First-principles data

- D022 VPd3 (space group I4/mmm), +1% biaxial strain in the (001) plane: PBEsol+DMFT γ$_{el}$ 16.668 mJ/(mol K²)
- AgNb2B6 (space group P6/mmm): PBEsol+DMFT γ$_{el}$ 7.713 mJ/(mol K²)
- ZrTiSb (space group P4/nmm): PBEsol+DMFT γ$_{el}$ 5.442 mJ/(mol K²)
- La$_{4}$RuIr (space group Cmmm): PBEsol+DMFT γ$_{el}$ 8.976 mJ/(mol K²)
- Ba$_{2}$NbO$_{4}$ (001) surface (space group I4/mmm), 19.8 Å film: PBEsol+DMFT γ$_{el}$ 12.068 mJ/(mol K²)
- SrMoO$_{3}$ (space group Imma), +2.25% shear strain between [100] and [001]: PBEsol+DMFT γ$_{el}$ 6.730 mJ/(mol K²) [expt.: SrMoO3 (Imma): Sommerfeld coefficient = 7.9 mJ/(mol K²) (roughly, from the heat capacity, on single crystals)]
- Ti3RuZn2, (101) film, about 9 Å thick ({310} on the underlying cubic axes), with Zr for the outermost Ti: PBEsol+DMFT γ$_{el}$ 9.132 mJ/(mol K²)
- TiCu$_{2}$Al$_{4}$ (space group R$\bar{3}$m): PBEsol+DMFT γ$_{el}$ 5.922 mJ/(mol K²)
- Ta$_{2}$Ti$_{2}$VN$_{5}$ (space group P$\bar{6}$m2): PBEsol+DMFT γ$_{el}$ 16.23 mJ/(mol K²)
- Ti$_{2}$PdNi$_{3}$Al$_{2}$ (space group P3m1), -2% uniaxial strain along [1-100]: PBEsol+DMFT γ$_{el}$ 17.984 mJ/(mol K²)
- K2AgNiBr6 (space group R-3): PBEsol+DMFT γ$_{el}$ 44.34 mJ/(mol K²)
- Ta5VPd2 (space group P-4m2): PBEsol+DMFT γ$_{el}$ 25.400 mJ/(mol K²)
- Zr2CoNi (space group Amm2): PBEsol+DMFT γ$_{el}$ 8.968 mJ/(mol K²)
- Hf2ZrV2Se10 (space group C2/m), sheet, 1 layer: PBEsol+DMFT γ$_{el}$ 77.10 mJ/(mol K²)
- Ti$_{3}$Au$_{2}$Pb (space group P4/mmm): PBEsol+DMFT γ$_{el}$ 28.068 mJ/(mol K²)
- WNi$_{3}$Mg$_{2}$ (space group P4/mmm): PBEsol+DMFT γ$_{el}$ 9.510 mJ/(mol K²)
- Ti6Ga2N (space group I4/mmm): PBEsol+DMFT γ$_{el}$ 38.025 mJ/(mol K²)
- TiCrIr6 (space group P4/mmm): PBEsol+DMFT γ$_{el}$ 18.520 mJ/(mol K²)
- NbSTe (space group F$\bar{4}$3m), on the lattice of PtSTe: PBEsol+DMFT γ$_{el}$ 10.296 mJ/(mol K²)
- Sc$_{3}$Ir$_{2}$Co (010) surface (space group Cmmm), 6.7 Å film: PBEsol+DMFT γ$_{el}$ 25.794 mJ/(mol K²)
- Pb$_{3}$TaTi$_{2}$O$_{9}$ (space group P$\bar{3}$m1): PBEsol+DMFT γ$_{el}$ 13.67 mJ/(mol K²)
- La2Ni2ON3 (space group Fmmm): PBEsol+DMFT γ$_{el}$ 10.784 mJ/(mol K²)
- Fe$_{4}$AuGeC$_{2}$ (space group P$\bar{6}$m2): PBEsol+DMFT γ$_{el}$ 99.52 mJ/(mol K²)
- ZrTiFe$_{2}$Ir$_{2}$Ga$_{2}$ (space group P$\bar{4}$m2): PBEsol+DMFT γ$_{el}$ 2.744 mJ/(mol K²)